First-principles data

Calculations on Ba3Ir2Zn7 [I4/mmm] with r2SCAN yield an interband part of Im ε(ω) at a photon energy of 3 eV of 8.3 and an interband part of Im ε(ω) at a photon energy of 5 eV of 6.2. With r2SCAN, we obtain for Ca2PtAg [Fm-3m] an unscreened free-carrier plasma energy ħω_p of 5.35 eV, an energy of the lowest-lying plasmon of 9.99 eV, a plasmonic quality factor −ε1/ε2 at 633 nm of 0.92, a percentage of solar radiation absorbed by an opaque slab of 37 %, a daylight transmission at 10 nm thickness of 44 % and an interband ε2 averaged over 800–2500 nm of 18. With PBE0, we obtain for RbCu2VS4 [Ama2, no. 40] a calculated energy gap of 2.92 eV. As measured, it has a band gap of 1.45 eV (optical measurement). Calculations on perovskite lanthanum rhodate (at 600 K) with r2SCAN yield a size of cubic forces relative to harmonic forces in per cent for classical thermal motion of 24, a percent of heat-carrying phonon scattering due to four-phonon processes of 13 and a coherences' conductivity κC as a percentage of total lattice thermal conductivity of 16. Calculations on LaCuAl3 [I4mm, no. 107] with r2SCAN yield a phonon energy ħω below which 50% of the resistivity ρ(77 K) arises of 14 meV. With r2SCAN+rVV10, we obtain for SnS2(0001) on a BaGeO3(001) substrate an interfacial work of separation of 0.28 J/m^2, a shortest nearest-neighbor distance across the interface of 3.01 angstrom and an interface dipole of 0.34 eV. With r2SCAN+rVV10, we obtain for Cu3Sn(001) on a tetragonal GeO2(101) substrate (remark: this method failed a lab check: work of separation) an interfacial work of separation of 0.94 J/m^2. With r2SCAN, we obtain for calcium scandate (CaSc2O4) [Pnma, no. 62] a V/N of 11.7 Å³/atom. Measurements on CaSc2O4 (Pnma) find a volume of 12.20 Å³/atom (diffraction).